By experiment, one obtains for Li3Hg (DO_3, Fm-3m, Z = 4) a unit-cell volume of 281 Å³.
Measurements on C10H20N6NiO8S2 (P-1, Z = 1, 293 K, diffraction) yield a unit-cell volume of 439.8 Å³.
Measurements on Cu2H5C2SN5O5 (P21/c, Z = 4, 293 K, diffraction) yield a unit-cell volume of 775.6 Å³.
Measurements on C6H8O3N2S (P21/c, Z = 4, 295 K, diffraction) yield a unit-cell volume of 760.9 Å³.
Measurements on Ba2CuH6O6 (P21/c, Z = 2, 298 K, diffraction) yield a unit-cell volume of 325.4 Å³.
Measurements on Rb3MnF7 (K3SiF7 type, P4/mbm, Z = 2) yield a unit-cell volume of 381.7 Å³.
Measurements on YPO4 (xenotime, I41/amd, Z = 4) yield a unit-cell volume of 285.5 Å³.
Measurements on NbS2 (rhombohedral, R3m, hexagonal axes, 9 atoms per cell) yield a unit-cell volume of 171.8 Å³.
Measurements on Ti3Cu (P4/mmm, Z = 1, diffraction) yield a unit-cell volume of 62.14 Å³.
By experiment, one obtains for Eu3Fe5O12 (garnet, Ia-3d, Z = 8, 298 K) a unit-cell volume of 1963 Å³.
By experiment, one obtains for AgF (cF8, Fm-3m, 8 atoms per cell) a unit-cell volume of 119.1 Å³.
By experiment, one obtains for GdPd2P2 (ThCr2Si2-type tetragonal, I4/mmm, 10 atoms per cell, 300 K, powder XRD) a unit-cell volume of 164.1 Å³.
By experiment, one obtains for CoO (Fm-3m, 8 atoms per cell, experimental column of Table I) a unit-cell volume of 77.31 Å³.
By experiment, one obtains for CeSb (NaCl type, Fm-3m, Z = 4) a unit-cell volume of 262 Å³.
By experiment, one obtains for ErSnPt2 (P63/mmc, 8 atoms per cell, diffraction) a unit-cell volume of 156.6 Å³.
By experiment, one obtains for H4C6S3N2 (Cc, Z = 4, 100 K, diffraction) a unit-cell volume of 778 Å³.